Calculated properties

r2SCAN+rVV10 run on boron trioxide (B2O3) (P21/m, no. 11) finished: theoretical density = 2.09 g/cm³, cohesive energy per atom = 6.76 eV atom⁻¹ [measured: B2O3 (amorphous): density 1812 kg/m³ (298 K); B2O3 (phase not stated): cohesive energy 3145.7 kJ/mol (298 K, standard enthalpy of atomisation)]
an independent-particle absorption spectrum (r2SCAN+D4, shifted to HSE06's gap) run on tungsten oxytetrachloride (WOCl4) (I4, no. 79) finished: independent-particle electronic dielectric constant = 4.72, long-wavelength birefringence in the independent-particle approximation = 0.275, long-wavelength refractive index (IPA) = 2.17, calculated blueshift of the optical absorption onset from the electronic band gap = 0.13 eV
r2SCAN run on Cs2Mg(OCN)4 (I-42m, no. 121) finished: V/N = 35 A^3/atom
PET-MAD, harmonic (on a structure that the potential relaxed and DFT didn't) run on Cs2PtO (P4/mmm) finished: MLIP-predicted lowest ω_opt(Γ) (< 0 if imaginary) = 25 cm^-1, maximum phonon frequency at Γ from a machine-learned interatomic potential (no NAC) = 707 cm^-1, lowest cell-doubling zone-boundary phonon frequency (MLIP, imaginary modes shown as negative) = 13 cm^-1, MLIP minimum phonon frequency ω_min (negative if imaginary, otherwise 0) = 0 cm^-1, highest phonon frequency from a machine-learned interatomic potential = 733 cm^-1, MLIP-predicted mean phonon wavenumber = 130 cm^-1
the Bethe-Salpeter equation (on r2SCAN's bands) run on SnGeF4 (C2, no. 5) finished: BSE binding energy of the lowest singlet exciton = 0.779 eV, energy of the first bright exciton relative to the lowest singlet exciton = 0.000 meV, first bright exciton's total oscillator strength = 5.71 per nm³, oscillator strength f of the lowest-energy bright exciton, maximized over light polarization = 17.1 per nm³, ΔEST = 1053.3 meV
PBEsol run on SrCaO2 (P-6m2, no. 187), on the lattice of BaCaO2 finished: ε(0) = 25
r2SCAN run on NbSn2 (Fddd, no. 70), on the lattice of VSn2 finished: calculated bandgap = 0.0 eV [measured: unstrained NbSn2 (Fddd): band gap 0 eV (a metal, no gap)]
r2SCAN run on TlLuF6 (R-3, no. 148) finished: ε(0) = 7
AM05 run on Al (Fm-3m), +1.6% biaxial strain in the (111) plane finished: ρλ perpendicular to the c-axis = 4.926 10⁻¹⁶ Ω m², ρλ along the c-axis = 5.302 10⁻¹⁶ Ω m², strain energy = 3.647 meV/atom, mean in-plane stress σ∥ (positive = tensile) = 2.428 GPa
PBEsol run on antifluorite Li2S (Fm-3m), +3% biaxial strain in the (110) plane finished: lowest optical-branch frequency at the BZ center (negative for an imaginary mode) = 284.4 cm^-1
r2SCAN+U run on RbCrF4 (C2/c, no. 15) finished: theoretical density = 4.00 g/cm³
r2SCAN+rVV10, from the optical spectrum run on Y3ReB7 (Cmcm, no. 63) finished: Drude plasma frequency = 1.83 eV
r2SCAN+U run on MgAlCrO4 spinel (Imma, no. 74) finished: calculated bandgap = 3.1 eV
a learned potential, on a structure that the potential relaxed and DFT didn't run on InHfTaO6 (P21, no. 4) finished: MLIP-relaxed volume (no DFT relaxation) = 11.35 A^3/atom, E_f (MLIP energy and geometry, not DFT-relaxed) = -3.030 eV atom⁻¹, MLIP energy above competing phases (MLIP-relaxed structure, no DFT relaxation) = 48 meV/atom
r2SCAN run on PtCu (P-6m2, no. 187) finished: V/N = 14 A^3/atom
PBEsol, at 300 K with vibrations run on Zn3NbN4 (P-43m, no. 215) finished: atomic volume at 300 K with phonon contributions (PBEsol) = 12.28 A^3/atom
r2SCAN run on YNi2B2C (I4/mmm) finished: V/N = 11 A^3/atom
HSE06 run on Ag3F2 (R-3) finished: ΔHf = -0.8 eV atom⁻¹
VASP (PBE+U) run on 700-nm-thick Ca-containing Ga14In22N36 with a background doping of 1 × 10¹⁷ cm⁻³ finished: level position in the gap, Et − E_VBM = 0.4379 eV, log10 of the SRH recombination lifetime = -8.84 s, open-circuit photovoltage = 0.890 V, PCE = 7.52 %, log₁₀ of the current density under dark conditions = -15.2 A/cm²
PBE run on zinc germanium nitride (ZnGeN2) (R-3m, no. 166) finished: lowest optical-branch frequency at the BZ center (negative for an imaginary mode) = 96.05 cm^-1
LDA run on AgAl (P-3m1) finished: V/N = 16 A^3/atom [measured: AgAl (R-3m): volume 17.18 Å³/atom (diffraction)]
vdW-DF-cx run on SnGe3 (P3m1, no. 156), P_Sn, 11.1% P finished: DOS within ~0.4 eV of EF = 0.141 states/eV per atom
r2SCAN run on 1T-palladium ditelluride, -3% uniaxial strain along [11-20] finished: V/N = 25 A^3/atom [measured: unstrained PdTe2 (P-3m1): volume 23.90 Å³/atom (113 K, diffraction)]
r2SCANh run on orthorhombic lanthanum scandate finished: magnetic moment per atom = 0.0 μB/atom